intermetallic CaMg₄Ga (Pmma) was studied in r2SCAN, where its unscreened Drude plasma frequency ħω_p equals 4.06 eV, its lowest unscreened intraband plasma energy over electric-field directions equals 3.26 eV, its lowest plasmon energy equals 11.04 eV, its plasmonic quality factor −ε1/ε2 at 633 nm equals 0.75, its percentage of solar radiation absorbed by an opaque slab equals 29 % and its T_lum (film thickness 10 nm) equals 18 %.
Within phonons alone in PBEsol, at 300 K, intermetallic SrCuAl₃ (I4mm) is found to have an electron mean free path at 300 K of 12.3 nm.
triclinic bismuth nickel oxide was studied in r²SCAN+U, where its per-atom electron population of the occupied O(2p) states equals 5.0 and its band center ε_2p − E_VBM of occupied O states equals -3.14 eV.
Within the study of a defect in DD-RSH-CAM (with r²SCAN's lattice and size correction), a zinc interstitial defect in germanium is found to have an EC − ED (DD-RSH-CAM) of 0.19 eV and a DD-RSH-CAM energy separation between the deepest defect level and the nearer of the VBM and CBM of 0.19 eV.
Cd₂Ge₂AsP₃ (C2) was studied in HISS, where its reciprocal of the direction-averaged inverse hole effective mass equals 0.214 m0 and its energy of mixing ΔE_mix (reference states: CdGeP₂ and CdGeAs₂, both in space group I4̄2d) equals 3.567 meV/atom.
amorphous Zn58In23Sn19 oxide was studied in r²SCAN+rVV10 (remark: a learned potential made the glass), where its constant-volume specific heat (harmonic approximation, 500 K) equals 0.486 J g⁻¹ K⁻¹ and its constant-volume specific heat (harmonic approximation, 600 K) equals 0.500 J g⁻¹ K⁻¹.
Within r²SCAN+rVV10, Pnma PtSi(101) on P2/c MgWO4(010) is found to have a minimum interfacial distance of 1.79 Å and an interfacial dipole shift of 1.30 eV.
Ag₃NbSe₂S₂ (Cmm2) was studied in r²SCAN+rVV10, where its G equals 10.9 GPa, its Young's modulus E equals 28.8 GPa, its Poisson's ratio ν equals 0.31, its D_calc equals 4.79 g/cc, its B equals 25.8 GPa and its universal anisotropic index equals 2.1.
C₁₂H₈Cl₂N₂O₂Os (Pc) was studied in r²SCAN+rVV10, where its mh* along c equals 4.2 m0 and its hole eff. mass (b direction) equals 25 m0.
Within r2SCAN, PbAl₂Si₂O₈ (C2/c) is found to have a bulk modulus B0 of 75 GPa. When it is measured, the bulk modulus is 76.4 GPa (monoclinic feldspar, single crystal, 300 K, single-crystal XRD in diamond-anvil cell).
Within r²SCAN with HSE06's shift, amorphous Ge27Se50Te23 (remark: a learned potential made the glass) is found to have a refractive index at 1550 nm of 2.808.
Within r²SCAN+D3(BJ), potassium lanthanum yttrium oxide (K₂LaYO₄) (P2/m) (+2.25% shear strain between [010] and [001]) is found to have a frequency of the lowest Γ-point optical mode (negative values denote imaginary frequencies) of 87.10 cm^-1, a mean electronic dielectric constant ε∞ of 3.426 and a long-wavelength index of refraction (isotropic average) of 1.851.
Within HSE06, Ge₂Te₃ (P3̄1m) is found to have a theoretical smallest valence-to-conduction band separation at the same k-point of 1.41 eV.
Within r²SCAN+rVV10, Y₄CBiSb (Cmcm) is found to have a heat of formation of -0.91 eV/atom.
Within r2SCAN, intermetallic BaCa₂MgAu₄ (R3̄m) is found to have a shortest Mg–Au bond length of 2.75 Å, a shortest Ca–Au bond length of 2.96 Å and a shortest Ba–Au bond length of 3.49 Å.
Within DSH, C₈O₄Te₂ (Pnnm) (+1% biaxial strain in the (001) plane) is found to have a theoretical smallest valence-to-conduction band gap at the same k-point of 2.766 eV.
Within r²SCAN+rVV10, CuInZrTe₂Se (Cmcm) is found to have a shortest Cu–Se bond length of 2.44 Å, a shortest Cu–Te bond length of 2.58 Å, a shortest Zr–Se bond length of 2.74 Å and a shortest In–Se bond length of 3.19 Å.
potassium cobalt oxide (K₃CoO₃) (P6₃/m) was studied in r²SCAN+U, where its shortest Co–O bond length equals 1.77 Å and its shortest K–O bond length equals 2.68 Å.
Within HSEsol, CdAl4As2P2S (Pm) (+1.5% biaxial strain in the (001) plane) is found to have a theoretical VBM–CBM gap of 2.11 eV.
NbWNi6 (Pmm2) was studied in r2SCAN, where its resistivity × MFP, worst axis equals 26.3 ×10⁻¹⁶ Ω m².
Within r2SCAN, PZT 25/75 (I4mm) (at 300 K) is found to have a phonon frequency below which 50% of the heat is carried of 50 cm^-1 and a phonon frequency below which 90% of the heat is carried of 353 cm^-1.
a PdSn₃/4H-SiC(0001̄) Schottky junction was studied in r2SCAN, where its interface energy equals 1.63 J/m2.
Within r2SCAN, intermetallic CoGa₂ (Fddd) is found to have a reflectivity (450 nm) of 43 %, a reflectivity (550 nm) of 39 %, a reflectivity (633 nm) of 40 % and a reflectivity (650 nm) of 41 %.
Within r²SCAN+rVV10, intermetallic Ba₃In₄Bi₄ (Immm) is found to have a PDOS(EF) of barium 5d orbitals per eV per atom of Ba of 0.14, a PDOS(EF) of indium 5s orbitals per eV per atom of In of 0.12, a PDOS(EF) of indium 5p orbitals per eV per atom of In of 0.23, a PDOS(EF) of bismuth 6s orbitals per eV per atom of Bi of 0.033 and a PDOS(EF) of bismuth 6p orbitals per eV per atom of Bi of 0.16.